When Mo3(PO4)4 (space group No. 14) is calculated with DFT-HSE06, the calculated VBM–CBM gap is 1.8 eV.

When LaNi4Ga8 (space group No. 139) is calculated with DFT-r2SCAN, the calculated VBM–CBM gap is 0.0 eV.

We ran rev-vdW-DF2 on M'-YTaO4 (space group P2/c) (-1.5% biaxial strain in the (010) plane) and found that its calculated VBM–CBM gap is 4.1 eV. In the lab, YTaO4 (P2/c) shows an optical gap of 5.1 eV (at an unstated temperature, from absorption and luminescence, on a powder).

We ran DFT-HSE06 on InScGe2O7 (space group No. 5) and found that its calculated VBM–CBM gap is 4.8 eV.

When Rb2Li2GeO4 (space group No. 2) is calculated with DFT-HSE06, the calculated VBM–CBM gap is 5.4 eV.

When Ag2PF8 (space group No. 12) is calculated with HSE06+D3(BJ), the calculated VBM–CBM gap is 0.0 eV.

When Ba6ThO8 (space group No. 225) is calculated with DFT-HSE06, the calculated VBM–CBM gap is 4.1 eV.

We ran DFT-HSE06 on ScCo4Au (space group No. 216) and found that its calculated VBM–CBM gap is 0.0 eV.

When Ca(SCN)2·2H2O (space group No. 62) is calculated with DFT-HSE06, the calculated VBM–CBM gap is 5.2 eV.

When Mn2Ni3Cu (space group No. 123) is calculated with DFT (LDA), the calculated VBM–CBM gap is 0.0 eV.

We ran HSE06+D3(BJ) on α-Bi2SeO5 (space group No. 39) (uniaxial strain ∥ [001]: +1.6%, transverse dimensions constant) and found that its calculated VBM–CBM gap is 4.1 eV.

When SrCaMgIn (space group No. 216) is calculated with DFT-r2SCAN, the calculated VBM–CBM gap is 0.0 eV.

When Sc6SbO12 (space group R-3) is calculated with DFT-HSE06, the calculated VBM–CBM gap is 0.0 eV.

We ran DFT-r2SCAN on ordered Mo0.5W1.5Nb (space group No. 123) and found that its calculated VBM–CBM gap is 0.0 eV.

We ran DFT-HSE06 on C17H16N4O2 (space group No. 2) and found that its calculated VBM–CBM gap is 4.9 eV.

We ran mTASK on orthorhombic palladium diselenide (based on the r²SCAN-rVV10 crystal structure) and found that its calculated VBM–CBM gap is 0.2 eV. In the lab, it shows a band gap of 0.5 eV (layered pentagonal, optical transmission and reflection).